| formula | symmetry | case | functional | result | measured |
|---|---|---|---|---|---|
| AuGa | #62 | - | DFT-LDA | volume 16.9 Å3/atom | volume 17.14 Å³/atom (diffraction) |
| Bi12CrO20 | #197 | - | r²SCAN+U | calculated direct gap Eg^dir 1.69 eV; bandgap calculated with spin–orbit coupling (SOC) 1.31 eV | - |
| Ca2CuAg | #38 | - | r2SCAN meta-GGA | imaginary part of the interband dielectric function at 3 eV 3.8; imaginary part of the interband dielectric function at 5 eV 2.3 | - |
| Hf3ZrNi2 | Cmcm | - | r2SCAN meta-GGA | density of electronic states at εF 0.72 per eV per atom | - |
| Ag7Au2 | #162 | (0001) surface plane | r2SCAN meta-GGA | γ_surf 0.90 J m-2 | - |
| AgLaO2 | #194 | - | r2SCAN meta-GGA | volume 16.1 Å3/atom | - |
| Bi3ZrIr4O14 | #166 | (21-31) surface plane | r2SCAN meta-GGA | γ_surf 1.27 J m-2 | - |
| Sr3GeO5 | P4/ncc | at 600 K | r2SCAN meta-GGA | median free path of the heat carriers 3.7 nm; median group velocity of heat-carrying phonons 2.2 km/s; median τph (heat carriers) 1.7 ps | - |
| ordered Mg1.5Zn4.5Au | #71 | - | r2SCAN meta-GGA | reflectance trough wavelength 480 nm; dip reflectance 70 % | - |
| TaHTeSe | R3m | - | r²SCAN+rVV10 | electric field gradient Vzz at Ta -9.01 ×10²¹ V/m²; asymmetry parameter η of the Ta EFG tensor 0.00; absolute value of eQV_zz/h at the tantalum nucleus 691 MHz; highest-frequency Ta NQR line 148 MHz; electric field gradient Vzz at H -0.64 ×10²¹ V/m²; asymmetry parameter η of the H EFG tensor 0.00 | - |
| rhombohedral BaTiO3 | R3m | Cu on Ba's site | r²SCAN with HSE06 band edges | full width at half maximum of the emission band at 300 K for electron capture at charge +1 0.65 eV | - |
| Sr2InMoO6 | #14 | - | r²SCAN+U | energy above the hull (EAH) 8 meV/atom; mass density 6.03 g/cm³ | - |
| MgBeSi2N4 | #82 | - | HSE06 hybrid DFT | calculated band gap 4.59 eV | - |
| CaHf(BO3)2 | #148 | (10-17) surface plane | r2SCAN meta-GGA | γ_surf 0.93 J m-2 | - |
| Y3PtCd2 | P-3m1 | - | GGA-PBEsol | volume 23.2 Å3/atom | - |
| ordered IrGa0.75Al0.25 | #123 | - | HSE06 hybrid DFT | density of states within about 0.2 eV of the Fermi energy 0.193 states/eV per atom | - |